First-principles data

spinel zinc aluminum selenide by r2SCAN → field gradient Vzz (Zn) 0.00 ×10²¹ V/m², field gradient Vzz (Al) -0.17 ×10²¹ V/m², field gradient's asymmetry (Al) 0.00, quadrupole coupling size (Al) 0.601 MHz, highest NQR line (Al) 0.180 MHz, field gradient Vzz (Se) 6.24 ×10²¹ V/m²
CaTiO3 [Imma] by r2SCAN → field gradient Vzz (Ca) -2.35 ×10²¹ V/m², field gradient's asymmetry (Ca) 0.44, quadrupole coupling size (Ca) 2.31 MHz, highest NQR line (Ca) 0.486 MHz, field gradient Vzz (Ti) -0.64 ×10²¹ V/m², field gradient's asymmetry (Ti) 0.81; vs experiment: CaTiO3 (Pnma): field gradient asymmetry = 0.75 (for Ca, by solid-state nuclear magnetic resonance, on a powder), quadrupole coupling = 2.09 MHz (for Ca, for ⁴³Ca, by solid-state nuclear magnetic resonance, on a powder)
CaPdIn [P-62m] by r2SCAN → field gradient Vzz (Ca) -0.73 ×10²¹ V/m², field gradient's asymmetry (Ca) 0.49, quadrupole coupling size (Ca) 0.716 MHz, highest NQR line (Ca) 0.150 MHz, field gradient Vzz (In) -2.02 ×10²¹ V/m², field gradient's asymmetry (In) 0.19
Cd3SeF4 [Cc] by r2SCAN → field gradient Vzz (Se) -3.29 ×10²¹ V/m², field gradient's asymmetry (Se) 0.86
Ti3InAl2 [P4/mmm] by r2SCAN → field gradient Vzz (In) -11.8 ×10²¹ V/m², field gradient's asymmetry (In) 0.00, quadrupole coupling size (In) 220 MHz, highest NQR line (In) 36.7 MHz, field gradient Vzz (Al) -2.23 ×10²¹ V/m², field gradient's asymmetry (Al) 0.00
La2Zn12Al5 [R-3m] by r2SCAN → field gradient Vzz (La) 0.10 ×10²¹ V/m², field gradient's asymmetry (La) 0.00, quadrupole coupling size (La) 0.501 MHz, highest NQR line (La) 0.107 MHz
Pd14CuSb [Amm2] by r2SCAN → field gradient Vzz (Cu) 3.88 ×10²¹ V/m², field gradient's asymmetry (Cu) 0.04, quadrupole coupling size (Cu) 20.7 MHz, highest NQR line (Cu) 10.3 MHz, field gradient Vzz (Sb) -4.40 ×10²¹ V/m², field gradient's asymmetry (Sb) 0.83
Ba2CaGa2O6 [I4/mmm] by r2SCAN → field gradient Vzz (Ba) 2.29 ×10²¹ V/m², field gradient's asymmetry (Ba) 0.00, quadrupole coupling size (Ba) 13.1 MHz, highest NQR line (Ba) 6.53 MHz, field gradient Vzz (Ca) -1.35 ×10²¹ V/m², field gradient's asymmetry (Ca) 0.00
melilite-type Na2LiBe2F7 by r2SCAN → field gradient Vzz (Na) -0.71 ×10²¹ V/m², field gradient's asymmetry (Na) 0.40, quadrupole coupling size (Na) 1.79 MHz, highest NQR line (Na) 0.916 MHz, field gradient Vzz (Li) 0.029 ×10²¹ V/m², field gradient's asymmetry (Li) 0.00
Y2Fe2Al [Immm] by r2SCAN → field gradient Vzz (Y) 5.54 ×10²¹ V/m², field gradient's asymmetry (Y) 0.55, field gradient Vzz (Fe) 5.50 ×10²¹ V/m², field gradient's asymmetry (Fe) 0.91, field gradient Vzz (Al) 3.10 ×10²¹ V/m², field gradient's asymmetry (Al) 0.24
ZrPd5Zn4 [P4/mmm] by r2SCAN → field gradient Vzz (Zr) -5.35 ×10²¹ V/m², field gradient's asymmetry (Zr) 0.00, quadrupole coupling size (Zr) 22.8 MHz, highest NQR line (Zr) 6.83 MHz
Rb3ScU2S6 [C2/m] by r²SCAN+rVV10 → field gradient Vzz (Sc) 0.15 ×10²¹ V/m², field gradient's asymmetry (Sc) 0.15, quadrupole coupling size (Sc) 0.822 MHz, highest NQR line (Sc) 0.176 MHz
CsRb3Na8 [P3m1] by r2SCAN → field gradient Vzz (Cs) -0.74 ×10²¹ V/m², field gradient's asymmetry (Cs) 0.00, quadrupole coupling size (Cs) 0.061 MHz, highest NQR line (Cs) 0.013 MHz
K2AmF6 [Immm] by r2SCAN → field gradient Vzz (K) -0.93 ×10²¹ V/m², field gradient's asymmetry (K) 0.03, quadrupole coupling size (K) 1.35 MHz, highest NQR line (K) 0.675 MHz
Zr3Si [Pnma] by r2SCAN → field gradient Vzz (Si) 1.25 ×10²¹ V/m², field gradient's asymmetry (Si) 0.19
Cs2TlScF6 [Fm-3m] by r2SCAN → field gradient Vzz (Cs) 0.00 ×10²¹ V/m², field gradient Vzz (Tl) 0.00 ×10²¹ V/m², field gradient Vzz (Sc) 0.00 ×10²¹ V/m², field gradient Vzz (F) 2.34 ×10²¹ V/m², field gradient's asymmetry (F) 0.00
Ni5Cu [P-6m2] by r2SCAN → field gradient Vzz (Cu) -0.28 ×10²¹ V/m², field gradient's asymmetry (Cu) 0.00, quadrupole coupling size (Cu) 1.47 MHz, highest NQR line (Cu) 0.735 MHz
CaAg2GeF8 [P2/m] by r2SCAN → field gradient Vzz (Ag) 8.26 ×10²¹ V/m², field gradient's asymmetry (Ag) 0.32, field gradient Vzz (Ca) -6.11 ×10²¹ V/m², field gradient's asymmetry (Ca) 0.91, quadrupole coupling size (Ca) 6.03 MHz, highest NQR line (Ca) 1.18 MHz
PbRuF6 [P-1] by r2SCAN → field gradient Vzz (Pb) -11.0 ×10²¹ V/m², field gradient's asymmetry (Pb) 0.42, field gradient Vzz (Ru) 22.3 ×10²¹ V/m², field gradient's asymmetry (Ru) 0.26, quadrupole coupling size (Ru) 248 MHz, highest NQR line (Ru) 73.4 MHz
SrCaNi2In4 [Amm2] by r2SCAN → field gradient Vzz (Sr) 4.21 ×10²¹ V/m², field gradient's asymmetry (Sr) 0.47, quadrupole coupling size (Sr) 31.0 MHz, highest NQR line (Sr) 5.08 MHz, field gradient Vzz (Ca) 2.35 ×10²¹ V/m², field gradient's asymmetry (Ca) 0.90
Zn3(AsO4)2·4H2O [P-1] by r2SCAN → field gradient Vzz (As) 3.74 ×10²¹ V/m², field gradient's asymmetry (As) 0.44, quadrupole coupling size (As) 28.1 MHz, highest NQR line (As) 14.5 MHz
Ca8Rh2Ag [Cm] by r2SCAN → field gradient Vzz (Rh) -4.65 ×10²¹ V/m², field gradient's asymmetry (Rh) 0.14, field gradient Vzz (Ag) -5.70 ×10²¹ V/m², field gradient's asymmetry (Ag) 0.77
Mg3Ni2In4 [C2/m] by r2SCAN → field gradient Vzz (Ni) -2.71 ×10²¹ V/m², field gradient's asymmetry (Ni) 0.54, quadrupole coupling size (Ni) 10.6 MHz, highest NQR line (Ni) 5.56 MHz
CrPSeS3 [C2/m] by r²SCAN+rVV10 → field gradient Vzz (Se) 37.6 ×10²¹ V/m², field gradient's asymmetry (Se) 0.23
LaRhPdIn [P-6m2] by r2SCAN → field gradient Vzz (In) 17.2 ×10²¹ V/m², field gradient's asymmetry (In) 0.00, quadrupole coupling size (In) 321 MHz, highest NQR line (In) 53.4 MHz
C10H10Cl4CuN2S [P-1] by r²SCAN+rVV10 → field gradient Vzz (Cu) -10.9 ×10²¹ V/m², field gradient's asymmetry (Cu) 0.15, quadrupole coupling size (Cu) 58.2 MHz, highest NQR line (Cu) 29.2 MHz, field gradient Vzz (S) -21.3 ×10²¹ V/m², field gradient's asymmetry (S) 0.90
Ba4Bi3CuO12 [I4/mmm] by r²SCAN+U → field gradient Vzz (Ba) -4.61 ×10²¹ V/m², field gradient's asymmetry (Ba) 0.08, quadrupole coupling size (Ba) 26.3 MHz, highest NQR line (Ba) 13.2 MHz, field gradient Vzz (Cu) 17.8 ×10²¹ V/m², field gradient's asymmetry (Cu) 0.00
RbGa3(SeO3)2F6 [P6_3mc] by r2SCAN → field gradient Vzz (Rb) 0.60 ×10²¹ V/m², field gradient's asymmetry (Rb) 0.00, quadrupole coupling size (Rb) 1.94 MHz, highest NQR line (Rb) 0.969 MHz, field gradient Vzz (Ga) -7.68 ×10²¹ V/m², field gradient's asymmetry (Ga) 0.03
CaCu2AlS4 [I-42m] by r2SCAN → field gradient Vzz (S) -6.28 ×10²¹ V/m², field gradient's asymmetry (S) 0.76, quadrupole coupling size (S) 10.5 MHz, highest NQR line (S) 5.76 MHz
CeCrP2N6 [C2/c] by r2SCAN → field gradient Vzz (Cr) -2.48 ×10²¹ V/m², field gradient's asymmetry (Cr) 0.70, quadrupole coupling size (Cr) 8.99 MHz, highest NQR line (Cr) 4.85 MHz, field gradient Vzz (P) -3.91 ×10²¹ V/m², field gradient's asymmetry (P) 0.34
La2ZrPt3Si4 [P-4m2] by r2SCAN → field gradient Vzz (La) 4.40 ×10²¹ V/m², field gradient's asymmetry (La) 0.60, quadrupole coupling size (La) 21.9 MHz, highest NQR line (La) 4.52 MHz, field gradient Vzz (Zr) 1.82 ×10²¹ V/m², field gradient's asymmetry (Zr) 0.00
Li2BiIO6 [R-3] by r2SCAN → field gradient Vzz (Li) 0.162 ×10²¹ V/m², field gradient's asymmetry (Li) 0.00, quadrupole coupling size (Li) 0.156 MHz, highest NQR line (Li) 0.078 MHz, field gradient Vzz (Bi) -16.9 ×10²¹ V/m², field gradient's asymmetry (Bi) 0.00